Computed values

BaMg3In2 (P6/mmm), element: Ba by PET-MAD, harmonic (on a structure that the potential relaxed and DFT didn't) → upper edge divided by lower edge of the lowest-frequency gap in the phonon spectrum computed with a machine-learning force field (1 without a gap) 1.11, zero-point energy from a machine-learned potential 23.4 meV/atom, S_vib (298 K, MLIP) 249.6 J/(mol K), constant-volume heat capacity C_V at 298 K (MLIP, harmonic approximation) 144.0 J/(mol K), average vibrational frequency of Ba from a machine-learning potential 75 cm-1, 1D u_rms (Ba, 298 K, ML potential) 0.127 Å
MgGeS3 (R-3) by DFT (PBEsol) → lowest zone-centre optic mode frequency (negative when imaginary) 100.6 cm-1, directionally averaged linear coefficient of thermal expansion (CTE) at 300 K 10.95 ppm/K, mode-averaged Grüneisen parameter at T = 300 K 1.271, heat capacity at constant pressure (300 K) 113.40 J/(mol K), S(298.15 K) 132.45 J/(mol K)
ordered In0.75Ga0.25Sb (P-43m) by PET-OMAD-S (machine-learned potential) → directionally averaged linear coefficient of thermal expansion (CTE) at 300 K 6.459 ppm/K, mode-averaged Grüneisen parameter at T = 300 K 0.684, heat capacity at constant pressure (300 K) 48.40 J/(mol K), S(298.15 K) 86.20 J/(mol K)
NaLaS2 (R-3m) by DFT (PBEsol) → lowest zone-centre optic mode frequency (negative when imaginary) 114.9 cm-1, directionally averaged linear coefficient of thermal expansion (CTE) at 300 K 18.70 ppm/K, mode-averaged Grüneisen parameter at T = 300 K 1.393, heat capacity at constant pressure (300 K) 96.52 J/(mol K), S(298.15 K) 135.36 J/(mol K)
Tb4Sb3 (I-43d) by PBEsol, quasi-harmonic to first order, at constant pressure, with the electrons' part, if any → constant-pressure heat capacity at 300 K calculated with PBEsol 178.5 J/(mol K)
fcc Ca, at 3 GPa by DFT (PBEsol) → S(298.15 K) 39.03 J/(mol K) [lab value: Ca (fcc, Fm-3m) at ambient pressure: standard entropy 41.6 J/(mol K) (298 K)]
Pd (Fm-3m) by DFT (PBEsol) → directionally averaged linear coefficient of thermal expansion (CTE) at 300 K 10.30 ppm/K, mode-averaged Grüneisen parameter at T = 300 K 2.209, heat capacity at constant pressure (300 K) 25.60 J/(mol K), S(298.15 K) 35.88 J/(mol K) [lab value: linear thermal expansion coefficient 12 10⁻⁶/K (273 to 573 K), Grüneisen parameter 2.25 (lattice part, low-temperature limit), heat capacity 26 J/(mol K) (298.15 K, evaluated compilation), standard entropy 37 J/(mol K)]
rock-salt RbBr (Fm-3m) by DFT (PBEsol) → directionally averaged linear coefficient of thermal expansion (CTE) at 300 K 40.05 ppm/K, mode-averaged Grüneisen parameter at T = 300 K 1.640, heat capacity at constant pressure (300 K) 52.32 J/(mol K), S(298.15 K) 108.30 J/(mol K) [lab value: linear thermal expansion coefficient 37 10⁻⁶/K (NaCl structure, 283 K, dilatometer), Grüneisen parameter 1.37 (298.15 K, thermodynamic), heat capacity 52.8 J/(mol K) (fcc, 298 K), standard entropy 108.3 J/(mol K) (298.2 K, heat capacity integration)]